Computed values

rhombohedral LiNbF6 [R-3, #148]; HSE06; computed min. direct gap: 7.66 eV
cubic Li2BeF4 [Fd-3m, #227]; the RPA on the volume (on PBEsol's orbitals); equilibrium volume V0 within the random phase approximation (RPA): 8.29 A^3/atom [measured: Li2BeF4 (R-3): volume = 10.82 Å³/atom (diffraction)]
LiH [Fm-3m], at 20 GPa; LDA; Poisson's ratio (Voigt–Reuss–Hill average): 0.175; polycrystalline longitudinal sound velocity: 13.35 km s⁻¹; shear sound speed (polycrystalline): 8.376 km s⁻¹; elastic Debye temperature θD: 1551 K [measured: LiH (Fm-3m) at ambient pressure: Poisson's ratio = 0.086 (polycrystal, 298 K, 7Li isotope, ultrasound), longitudinal speed of sound = 10.67 km/s (polycrystal, 298 K, 6Li isotope, ultrasound), transverse speed of sound = 6.7 km/s (polycrystal, 298 K, 7Li isotope, shock waves), Debye temperature = 1190 K (calorimetric, 7Li isotope, low-temperature value)]
rhombohedral ScGaO3 [R3c, #161]; r²SCAN; density: 5.10 g/cc; cohesive energy of the solid: 5.99 eV atom⁻¹
omega-phase Ti; MEAM (force field); min. optical phonon freq. at Γ (imag. as negative): 75.30 1/cm
hexagonal TiW2CN2 [P-6m2, #187]; r²SCAN; DOS near EF (about ±0.2 eV): 0.228 states/eV per atom
trigonal Ni2AsO6 [P312, #149]; r²SCAN; magnetic moment per atom: 0.33 μ_B/atom
In2BP3 [I-4m2]; PBE+D3; G_Hill: 39.14 GPa; Hill Young's modulus EH: 101.0 GPa; elastic stiffness c11: 135.3 GPa; elastic stiffness c12: 32.75 GPa; elastic stiffness c13: 59.67 GPa